We ran r2SCAN meta-GGA on ScRu₃Al₂ [Cmmm] and found that its resistivity times mean free path along worst axis is 11.7 ×10⁻¹⁶ Ω m² and its spin polarisation of current is 5 %.
When CdZn2Te3 [Cc] (gap: own, wavelength: 589, thickness: 500) is calculated with r2SCAN with independent particles and HSEsol's gap, where absorption reaches 1 per μm, the photon energy at which absorption reaches 1 per μm is 1.98 eV.
When sodium sulfate [I4̄2m] is calculated with r2SCAN meta-GGA, the lowest optical phonon at the zone centre (negative if imaginary) is 80.67 cm⁻¹, the mean electronic relative permittivity is 1.924, the long-wavelength refractive index (mean over directions) is 1.387 and the birefringence (extraordinary less ordinary index) is 0.002. In the lab, Na2SO4 (orthorhombic, Fddd) shows a refractive index of 1.484. In the lab, Na2SO4 (thenardite, Fddd) shows a size of the birefringence of 0.013.
When K4Pa3UN8 [R-3m] is calculated with HSE06 hybrid DFT, the calculated band gap is 3.06 eV.
When SrNbNO₂ [P4mm] is calculated with AM05, the calculated band gap is 1.03 eV. In the lab, SrNbNO2 (perovskite, I4/mcm) shows a band gap of 1.8 eV (powder, UV-vis diffuse reflectance spectroscopy).
When a (110) slab of Os₂TaAl [Fm3̄m] is calculated with r2SCAN meta-GGA, the surface energy is 3.14 J/m².
We ran r2SCAN+rVV10 shifted to the HSE06 gap on Ba₂Zn₂Sb₂O [P6₃/mmc] and found that its refractive index at long wavelengths is 3.14, its electronic permittivity is 9.87, its refractive index at 589 nm is 3.91, its birefringence at long wavelengths is 0.635, its birefringence at 589 nm is 1.085 and its onset of direct absorption at 1 per μm is 1.39 eV.
We ran r2SCAN meta-GGA on Zr6ZnC4 [Cmcm] and found that its energy of formation is -0.84 eV per atom.
When C₉H₁₄Br₂O₂ [P1̄] is calculated with r2SCAN+rVV10, the electron density of states mass is 9.8 m_e, the effective density of conduction states at 300 K is 7.7e+20 per cm³, the distance to the next conduction band is 0.05 eV, the hole mass is 15 m_e, the hole density of states mass is 14 m_e and the effective density of valence states at 300 K is 1.3e+21 per cm³.
When LaAlPAs [R3m] is calculated with DFT (PBEsol), the energy of formation is -0.62 eV per atom.
We ran r2SCAN meta-GGA on Cu5AlO4 [R3m] (remark: the magnetic order is undecided) and found that its largest atomic moment is 0.38 μB, its magnetisation is 0.05 T, its size of the spin polarisation at Fermi level is 80 % and its lead of parallel spins over the best other order is 0.0 meV per magnetic atom.
When LaRhGa₂ [Cmmm] is calculated with r2SCAN meta-GGA, the mean Bader basin volume (La) is 22.5 Å³, the mean Bader basin volume (Rh) is 21.6 Å³ and the mean Bader basin volume (Ga) is 19.6 Å³.